Crystal	Symmetry	Theory	Remark	ΔH$_{f}$ [eV per atom]	observed
Zn$_{3}$Pt$_{5}$	Cmmm	MACE-MPA-0 (machine-learned potential)	-	-0.46	-
Cs$_{3}$SiF$_{7}$	P4/mbm	r2SCAN	-	-3.33	-
double perovskite barium iron molybdate	Fm$\bar{3}$m	mBEEF	-	-2.57	-
AuBa$_{2}$P	Fm$\bar{3}$m	PBEsol	-	-0.89	-
Sc$_{3}$Si	Pnma	r2SCAN	-	-0.49	-
FeB-type PtY	-	r2SCAN, corrected for spin-orbit coupling	-	-1.32	formation enthalpy -208 kJ/mol (powder, direct synthesis calorimetry at 1473 K)
SnSi$_{7}$C$_{3}$Ge$_{5}$	R3m	LDA	doubtful: it includes the strain energy of another functional's geometry	0.37	-
SnBa$_{2}$Te$_{3}$	P$\bar{3}$m1	LDA	doubtful: it includes the strain energy of another functional's geometry	-1.23	-
Ba4Ru3O10	Cmce	rVV10	-	-2.15	-
AlRu$_{4}$Ti$_{5}$	P4/mmm	HSE06	-	-0.85	-
GaZn$_{2}$Cu$_{3}$	P3m1	r2SCAN	-	-0.10	-
Sn$_{2}$ZnAgBa$_{2}$	P$\bar{6}$m2	r2SCAN	-	-0.58	-
K$_{3}$Al$_{2}$P$_{3}$O$_{12}$	Pna2$_{1}$	r2SCAN	-	-2.72	-
AgKC$_{2}$	P4/mmm	r2SCAN	-	0.32	-
CuBaSi	P4/nmm	r2SCAN+rVV10	-	-0.32	-
AgS2	Cc	r2SCAN	-	-0.03	-
Au$_{5}$Mg	P$\bar{6}$2m	r2SCAN	-	-0.26	-
Al$_{4}$Cu$_{2}$Pt	C2/m	PET-OMat-S (machine-learned potential)	-	-0.33	-
Sc6Ru5Ag	Immm	r2SCAN	-	-0.56	-
ThBaN$_{2}$	P6$_{3}$/mmc	r2SCAN	-	-1.43	-
C11H8Br2	P21	r2SCAN+rVV10	-	0.13	-
Zr$_{2}$Se	Pnnm	r2SCAN	-	-1.06	-
Ru$_{2}$La$_{3}$Ge$_{4}$	C2/m	r2SCAN	-	-0.79	-
Fe4PtAl5	P4/mmm	MACE-MPA-0 (machine-learned potential)	-	-0.47	-